Formula  Space group  Theory  Result  lab value
K2NbBr6  I4/mmm  hybrid DFT (HSE06)  maximum absolute local magnetic moment on Nb (atomic-sphere integration) 0.69 μ_B  -
monoclinic WMnLaRbO₆  P2₁  hybrid DFT (HSE06)  maximum absolute local magnetic moment on Mn (atomic-sphere integration) 4.21 μ_B  -
rhombohedral Mn₂Ti₃SnP₆O₂₄  R3  hybrid DFT (HSE06)  maximum absolute local magnetic moment on Mn (atomic-sphere integration) 4.37 μ_B; maximum absolute local magnetic moment on Ti (atomic-sphere integration) 0.69 μ_B  -
monoclinic VMn₅O₈  C2/m  hybrid DFT (HSE06)  maximum absolute local magnetic moment on Mn (atomic-sphere integration) 4.25 μ_B  -
rhombohedral Sc₂YS₂  R-3m  hybrid DFT (HSE06)  maximum absolute local magnetic moment on Sc (atomic-sphere integration) 0.15 μ_B  -
triclinic Cr₂KF₁₂  P-1  hybrid DFT (HSE06)  maximum absolute local magnetic moment on Cr (atomic-sphere integration) 0.52 μ_B  -
monoclinic WAc₂LiO₆  P2₁/c  hybrid DFT (HSE06)  maximum absolute local magnetic moment on W (atomic-sphere integration) 0.40 μ_B  -
monoclinic Al₄Ni₁₃Sb₂Si₂O₂₈  C2/m  hybrid DFT (HSE06)  maximum absolute local magnetic moment on Ni (atomic-sphere integration) 1.74 μ_B; maximum absolute local magnetic moment on O (atomic-sphere integration) 0.13 μ_B  -
trigonal WTa₂Te₂Se₄  P3m1  hybrid DFT (HSE06)  maximum absolute local magnetic moment on Ta (atomic-sphere integration) 0.47 μ_B  -
trigonal MoVKF₆  P312  hybrid DFT (HSE06)  maximum absolute local magnetic moment on V (atomic-sphere integration) 2.28 μ_B; maximum absolute local magnetic moment on Mo (atomic-sphere integration) 1.76 μ_B  -
orthorhombic IrKTeO₆  Imma  hybrid DFT (HSE06)  maximum absolute local magnetic moment on Ir (atomic-sphere integration) 0.81 μ_B  -
trigonal Mn₂TlBr₆  P-31m  hybrid DFT (HSE06)  maximum absolute local magnetic moment on Mn (atomic-sphere integration) 4.50 μ_B  -
tetragonal MoNiSr₂O₆  I4/m  hybrid DFT (HSE06)  maximum absolute local magnetic moment on Ni (atomic-sphere integration) 1.72 μ_B  ordered moment = 1.92 μB (for Ni, 2 K, neutron powder diffraction)
triclinic RuY₆Br₁₀  P-1  hybrid DFT (HSE06)  maximum absolute local magnetic moment on Ru (atomic-sphere integration) 0.19 μ_B; maximum absolute local magnetic moment on Y (atomic-sphere integration) 0.10 μ_B  -
monoclinic MnBr₂·4H₂O  P2₁/c  hybrid DFT (HSE06)  maximum absolute local magnetic moment on Mn (atomic-sphere integration) 4.27 μ_B  -
rhombohedral Nb₆LaK₂Cl₁₈  R-3  hybrid DFT (HSE06)  maximum absolute local magnetic moment on Nb (atomic-sphere integration) 0.11 μ_B  -
K4NaHg3F12  Im-3m  hybrid DFT (HSE06)  maximum absolute local magnetic moment on Hg (atomic-sphere integration) 0.12 μ_B  -
monoclinic VTiCa₂O₆  P2₁/m  hybrid DFT (HSE06)  maximum absolute local magnetic moment on V (atomic-sphere integration) 0.77 μ_B  -
orthorhombic FeNaCsO₃  Cmcm  hybrid DFT (HSE06)  maximum absolute local magnetic moment on Fe (atomic-sphere integration) 3.12 μ_B; maximum absolute local magnetic moment on O (atomic-sphere integration) 0.41 μ_B  -
KTl2MoF6  Fm-3m  hybrid DFT (HSE06)  maximum absolute local magnetic moment on Mo (atomic-sphere integration) 1.72 μ_B  -
monoclinic Ti₃FrF₉  C2/m  hybrid DFT (HSE06)  maximum absolute local magnetic moment on Ti (atomic-sphere integration) 1.00 μ_B  -
monoclinic SnCu₃Cs₂F₁₂  P2₁/c  hybrid DFT (HSE06)  maximum absolute local magnetic moment on Cu (atomic-sphere integration) 0.82 μ_B  ordered moment = 0.52 μB (monoclinic low-temperature phase, for Cu, 10 K, neutron powder diffraction)
monoclinic IrSnSr₂O₆  P2₁/c  hybrid DFT (HSE06)  maximum absolute local magnetic moment on Ir (atomic-sphere integration) 0.51 μ_B  -
trigonal CrCaCsCl₆  P312  hybrid DFT (HSE06)  maximum absolute local magnetic moment on Cr (atomic-sphere integration) 2.78 μ_B  -
triclinic V₆CuO₁₅  P1  hybrid DFT (HSE06)  maximum absolute local magnetic moment on V (atomic-sphere integration) 0.67 μ_B  -
tetragonal CrMnMg₃₀O₃₂  P4/mmm  hybrid DFT (HSE06)  maximum absolute local magnetic moment on Mn (atomic-sphere integration) 4.21 μ_B; maximum absolute local magnetic moment on Cr (atomic-sphere integration) 3.18 μ_B  -
Ca4Mn3SbO12  P-1  hybrid DFT (HSE06)  maximum absolute local magnetic moment on Mn (atomic-sphere integration) 3.10 μ_B  -
trigonal Co₂TlCs₃Br₈  P-3m1  hybrid DFT (HSE06)  maximum absolute local magnetic moment on Co (atomic-sphere integration) 2.59 μ_B  -
monoclinic Mn₂S₃O₁₂  C2/c  hybrid DFT (HSE06)  maximum absolute local magnetic moment on Mn (atomic-sphere integration) 3.36 μ_B  -
MgZnV2O6  Cm  hybrid DFT (HSE06)  maximum absolute local magnetic moment on V (atomic-sphere integration) 0.74 μ_B  -
Li2TiVO4  P2/m  hybrid DFT (HSE06)  maximum absolute local magnetic moment on V (atomic-sphere integration) 1.96 μ_B  -
Sr3CrTa2O9  P-3m1  hybrid DFT (HSE06)  maximum absolute local magnetic moment on Cr (atomic-sphere integration) 2.28 μ_B; maximum absolute local magnetic moment on Ta (atomic-sphere integration) 0.15 μ_B  -